HSE gives Sn₂Si₂CGe₃ in Amm2 (under an applied pressure of 6 GPa) a volume of 20.1 Å³/atom. As measured, Ag3AsO4 (P-43n) has a volume of 14.31 Å³/atom (diffraction). r²SCAN predicts that Ag3AsO4 in P-43n has a volume of 14.5 Å³/atom. As measured, ScRh3 (Pm-3m) has a volume of 14.81 Å³/atom (diffraction). vdW-DF3-opt2 gives L12 ScRh₃ a volume of 14.8 Å³/atom. GGA-PBEsol predicts that CaTi₂Ir₂ in I4/mmm (under an applied pressure of 2.5 GPa) has a volume of 18.7 Å³/atom. GGA-PBEsol predicts that TiWCo₅Pt in Pmm2 has a volume of 11.7 Å³/atom. r2SCAN+rVV10 gives Ga₄SnSb₂Se in I4̄2m a volume of 27.5 Å³/atom. r²SCAN predicts that a random solid solution of Mn₀.₂₅Y₀.₇₅CoGe in Pnma (remark: One of its two starts of the spins gave no result, and may have been far lower, so its energies are only upper limits) has a volume of 16.8 Å³/atom. r2SCAN+rVV10 gives Tl₅Cd₈Te₅F₁₁ in P4̄m2 a volume of 22.6 Å³/atom. r²SCAN gives Zr₃Rh₂Pd in P4/mmm a volume of 18.0 Å³/atom. r²SCAN predicts that MgAu₅Ag₂ in I4/mmm has a volume of 17.3 Å³/atom. r²SCAN predicts that IrCu₃Al₄ in P4/mmm has a volume of 13.0 Å³/atom. r²SCAN gives Ca₃Ir₂Zn₃ in Cmcm a volume of 21.3 Å³/atom. As measured, BaB2F8 (C2/m) has a volume of 12.61 Å³/atom (200 K, diffraction). rev-vdW-DF2 gives BaB2F8 in P-3m1 a volume of 13.9 Å³/atom. r²SCAN predicts that Ni2GaSi3 in P-4m2 has a volume of 13.3 Å³/atom. r2SCAN+U+rVV10 gives Rb₂NaNiBr₆ in R3̄m a volume of 29.9 Å³/atom. GGA-PBEsol predicts that InNiF₃ in Pm3̄m has a volume of 13.2 Å³/atom. r²SCAN gives Y₂Sc₃Rh₂ in C2/m a volume of 23.0 Å³/atom. PBEsol+D3(BJ) predicts that GaAl2P3 in P3m1 (+1.6% uniaxial strain along [0001]) has a volume of 20.3 Å³/atom. HSE03 gives LaPt4 in I4/mmm a volume of 19.1 Å³/atom. r²SCAN gives Sn₂CuTe₂F₂ in P4̄m2 a volume of 21.7 Å³/atom. r²SCAN predicts that ordered GaP₀.₅As₀.₅ in Pmc2₁ has a volume of 21.5 Å³/atom. In experiments on FeSO4 (Pnma), the volume is 11.81 Å³/atom (293 K, diffraction). r2SCAN+U gives β-FeSO₄ a volume of 11.9 Å³/atom. As measured, FeCr2O4 (Fd-3m) has a volume of 10.50 Å³/atom (diffraction). PBE0 predicts that FeCr2O4 in Fd-3m has a volume of 10.5 Å³/atom. r2SCAN+rVV10 gives Ti₅Ge₂ in P2₁/m (treated as non-magnetic) a volume of 16.3 Å³/atom.